Simulation summary

Ni2ZrAl (Fm-3m) by r²SCAN -> superconducting gap parameter Δ 1.1 meV, relative spread of SC gap values 43 %, London length λL 62 nm, coherence length ξ 37 nm, renormalized Sommerfeld coefficient γ0(1 + λep) 15 mJ/(K² mol of formula units), Fermi-level density of states g(EF) summed over spin 0.76 per eV per atom [expt.: Sommerfeld coefficient 13.668 mJ/(mol K²) (Heusler)]
CaSb2 (P21/m) by r²SCAN -> superconducting gap parameter Δ 0.16 meV, relative spread of SC gap values 140 %, London length λL 130 nm, coherence length ξ 420 nm, renormalized Sommerfeld coefficient γ0(1 + λep) 1.8 mJ/(K² mol of formula units), Fermi-level density of states g(EF) summed over spin 0.17 per eV per atom [expt.: Sommerfeld coefficient 1.779 mJ/(mol K²) (from 0.55 to 4 K, by heat capacity, on a single crystal)]
CuAl2-type Zr2Ni by r²SCAN -> superconducting gap parameter Δ 0.69 meV, relative spread of SC gap values 42 %, London length λL 85 nm, coherence length ξ 43 nm, renormalized Sommerfeld coefficient γ0(1 + λep) 13 mJ/(K² mol of formula units), Fermi-level density of states g(EF) summed over spin 1.03 per eV per atom [expt.: Sommerfeld coefficient 18 mJ/(mol K²) (at a low temperature, by calorimetry)]
C14 Laves phase ZrRe2 by PBEsol + spin-orbit coupling -> superconducting gap parameter Δ 1.3 meV, relative spread of SC gap values 25 %, London length λL 83 nm, coherence length ξ 23 nm, renormalized Sommerfeld coefficient γ0(1 + λep) 13 mJ/(K² mol of formula units), Fermi-level density of states g(EF) summed over spin 0.98 per eV per atom [expt.: Sommerfeld coefficient 12.9 mJ/(mol K²) (at low temperatures, from the heat capacity, on a polycrystal)]
CaBe2Ge2-type LaIr2Si2 by PBEsol + spin-orbit coupling -> superconducting gap parameter Δ 0.15 meV, relative spread of SC gap values 35 %, London length λL 65 nm, coherence length ξ 390 nm, renormalized Sommerfeld coefficient γ0(1 + λep) 8.4 mJ/(K² mol of formula units), Fermi-level density of states g(EF) summed over spin 0.48 per eV per atom [expt.: Sommerfeld coefficient 8.1 mJ/(mol K²) (from the heat capacity, on a polycrystal)]
LaPtIn (P-62m) by r²SCAN -> superconducting gap parameter Δ 0.23 meV, relative spread of SC gap values 21 %, London length λL 77 nm, coherence length ξ 200 nm, renormalized Sommerfeld coefficient γ0(1 + λep) 8.9 mJ/(K² mol of formula units), Fermi-level density of states g(EF) summed over spin 0.79 per eV per atom [expt.: Sommerfeld coefficient 7.35 mJ/(mol K²) (at a low temperature, from the heat capacity, on a polycrystal)]
La7Pd3 (P63mc) by r²SCAN -> superconducting gap parameter Δ 0.48 meV, relative spread of SC gap values 17 %, London length λL 140 nm, coherence length ξ 51 nm, renormalized Sommerfeld coefficient γ0(1 + λep) 40 mJ/(K² mol of formula units), Fermi-level density of states g(EF) summed over spin 0.93 per eV per atom [expt.: Sommerfeld coefficient 50.2 mJ/(mol K²) (above 1.45 K, from the normal-state heat capacity, on a polycrystal)]
BaRh2P2 (I4/mmm) by r²SCAN -> superconducting gap parameter Δ 0.27 meV, relative spread of SC gap values 74 %, London length λL 57 nm, coherence length ξ 240 nm, renormalized Sommerfeld coefficient γ0(1 + λep) 11 mJ/(K² mol of formula units), Fermi-level density of states g(EF) summed over spin 0.63 per eV per atom [expt.: Sommerfeld coefficient 9.2 mJ/(mol K²) (from 0.5 to 1.0 K, by heat capacity, on single crystals)]
LaRhSn (P-62m) by PBEsol + spin-orbit coupling -> superconducting gap parameter Δ 0.54 meV, relative spread of SC gap values 39 %, London length λL 99 nm, coherence length ξ 57 nm, renormalized Sommerfeld coefficient γ0(1 + λep) 11 mJ/(K² mol of formula units), Fermi-level density of states g(EF) summed over spin 0.91 per eV per atom [expt.: Sommerfeld coefficient 11.16 mJ/(mol K²) (from the heat capacity, on a single crystal)]
Nb2SnC MAX phase (P63/mmc) by r²SCAN -> superconducting gap parameter Δ 0.17 meV, relative spread of SC gap values 55 %, London length λL 43 nm, coherence length ξ 570 nm, renormalized Sommerfeld coefficient γ0(1 + λep) 5.5 mJ/(K² mol of formula units), Fermi-level density of states g(EF) summed over spin 0.40 per eV per atom [expt.: Sommerfeld coefficient 5.72 mJ/(mol K²) (MAX phase, low-temperature heat capacity)]
ω-Hf by r²SCAN -> superconducting gap parameter Δ 0.018 meV, London length λL 65 nm, coherence length ξ 3500 nm, renormalized Sommerfeld coefficient γ0(1 + λep) 2.0 mJ/(K² mol of formula units), Fermi-level density of states g(EF) summed over spin 0.62 per eV per atom, plasma frequency 3.5 eV [expt.: Hf (P63/mmc): Sommerfeld coefficient 2.13 mJ/(mol K²)]
CdI2-type IrTe2 by r²SCAN -> superconducting gap parameter Δ 0.81 meV, relative spread of SC gap values 30 %, London length λL 57 nm, coherence length ξ 81 nm, renormalized Sommerfeld coefficient γ0(1 + λep) 8.2 mJ/(K² mol of formula units), Fermi-level density of states g(EF) summed over spin 0.61 per eV per atom [expt.: IrTe2 (C2/m): Sommerfeld coefficient 1.8 mJ/(mol K²) (at low temperatures, from the heat capacity, on a polycrystal)]